Crystal; Space group; measured; Functional; ⟨ε_static⟩; Average polar phonon energy [meV]; Average phonon energy ⟨ħω⟩ [meV]
AlN; F-43m; AlN (F-43m): static permittivity 8.07 (film, from the ellipsometric dielectric function); r2SCAN; 8.0; 113; 66
orthorhombic CdO4S; Cmcm, #63; -; r2SCAN; 8.9; 41; 58